Task: estimate the DD-RSH-CAM result for InY2RbS4 (P-6m2).
Answer: calculated minimum direct band gap 3.409 eV

Q: What does HSE06 give for Ag2PdNiO4 (P2/m) (+1% equibiaxial strain in (001))?
A: The calculated minimum direct band gap is 1.621 eV.

Q: What does r²SCAN give for the (010) facet of Cd3O2S (Cc) (d_slab = 17.0 Å)?
A: The calculated minimum direct band gap is 0.811 eV.

Q: What does DD-RSH-CAM give for In2GaAlAs3P (Cm) (-1% biaxial strain in the (001) plane)?
A: The calculated minimum direct band gap is 1.352 eV.

Task: estimate the HSE06 result for AlB2As3 (P3m1).
Answer: calculated minimum direct band gap 1.599 eV

Q: What does LDA give for CuYSeTe (R-3m)?
A: The calculated minimum direct band gap is 1.572 eV.

Task: estimate the OFR2 result for PbCd2S2Se (Cmc21).
Answer: calculated minimum direct band gap 2.234 eV

Task: estimate the r2SCAN+rVV10 result for ordered Al2CS0.5Se0.5 (I-4) (+5.4% [100]/[001] shear strain).
Answer: calculated minimum direct band gap 1.649 eV

Task: estimate the TASK result for HgPAs (R3m).
Answer: calculated minimum direct band gap 2.065 eV

Task: estimate the B1WC result for chalcopyrite cadmium germanium arsenide (+3.6% [001]/[110] shear strain).
Answer: calculated minimum direct band gap 0.362 eV
As measured, unstrained CdGeAs2 (I-42d) has a band gap of 0.53 eV.

Q: What does r²SCAN give for Sc2O2S (P-3m1) (-1.5% biaxial strain in the (0001) plane)?
A: The calculated minimum direct band gap is 3.296 eV.

Task: estimate the r2SCAN+D3(BJ)-ATM+SOC result for ZrRb2Cl2I4 (C2/m) (+0.5% equibiaxial strain in (001)).
Answer: calculated minimum direct band gap 2.245 eV

Task: estimate the HISS result for the (110) surface of zircon-type ScVO4 (I41/amd) (7.2 Å film).
Answer: calculated minimum direct band gap 4.733 eV
In experiments on bulk ScVO4 (I41/amd), the optical gap is 3.49 eV (77 K, lowest band of the luminescence excitation spectrum).

Task: estimate the CAM-B3LYP result for ordered K0.25Cs0.75I (Cmmm) (using the KTl3I4 cell parameters).
Answer: calculated minimum direct band gap 7.623 eV

Q: What does HSE06 give for AgTlS (P4/nmm)?
A: The calculated minimum direct band gap is 1.460 eV and the directional harmonic mean hole mass ⟨1/mh*⟩⁻¹ is 0.572 m0.

Task: estimate the DD-RSH-CAM result for CdZnGeS4 (I-4).
Answer: calculated minimum direct band gap 3.546 eV

Q: What does LDA give for K6O2S (P-31m)?
A: The calculated minimum direct band gap is 0.813 eV.

Q: What does TPSS give for SnCs2Cl2I2 (I4/mmm)?
A: The calculated minimum direct band gap is 1.651 eV.
In the lab, it shows an optical gap of 2.62 eV (powder, diffuse reflectance).

Q: What does r2SCAN0 give for thortveitite-type yttrium disilicate (at a pressure of 3 GPa)?
A: The calculated minimum direct band gap is 7.730 eV.

Task: estimate the r2SCAN0 result for AlSBr (P3m1).
Answer: calculated minimum direct band gap 4.775 eV

Q: What does rVV10 give for C6H6AlIO2 (P-1)?
A: The calculated minimum direct band gap is 2.992 eV.

Task: estimate the r²SCAN result for lithium aluminum disulfide (I-42d).
Answer: calculated minimum direct band gap 4.027 eV

Q: What does HSE06 give for MgCu2SiS4 (Pmn21) (+1% biaxial strain in the (001) plane)?
A: The calculated minimum direct band gap is 3.045 eV.
Measurements on unstrained MgCu2SiS4 (Pmn21) find a band gap of 3.2 eV (powder, UV/Vis/NIR diffuse reflectance).

Q: What does HSE06+D3(BJ) give for C7H5IO2 (P2_1)?
A: The calculated minimum direct band gap is 3.213 eV.

Q: What does r²SCAN give for LuTaSe4 (P2/c)?
A: The calculated minimum direct band gap is 0.852 eV.

Q: What does HSE06 give for ordered Ba0.5Sr0.5O2 (C2/m) (at a pressure of 16 GPa)?
A: The calculated minimum direct band gap is 4.115 eV and the median energy of optical transitions is 12.21 eV.

Task: estimate the HSE06 result for Zn5CdMgSe7 (R3m).
Answer: calculated minimum direct band gap 2.099 eV

Task: estimate the WC result for Ni3Ti2ZrSi3 (P3m1) (+3% (0001) biaxial strain, out-of-plane dimension fixed).
Answer: calculated minimum direct band gap 0.984 eV

Task: estimate the B3PW91 result for yttrium(III) selenide (R-3c).
Answer: calculated minimum direct band gap 3.531 eV, G_VRH 23.52 GPa, VRH Young's modulus 62.73 GPa, C11 92.91 GPa, C12 52.24 GPa and C13 46.82 GPa

Task: estimate the HSE12 result for Hg2Mg3S4Se (R3m) (+4.5% shear strain between [11-20] and [0001]).
Answer: calculated minimum direct band gap 1.798 eV

Q: What does HSE06 give for HgBe3S2Se2 (Pmm2) (-0.8% biaxial strain in the (001) plane)?
A: The calculated minimum direct band gap is 2.393 eV.

Q: What does HSE06 give for BiPbK (P6_3mc)?
A: The calculated minimum direct band gap is 0.572 eV.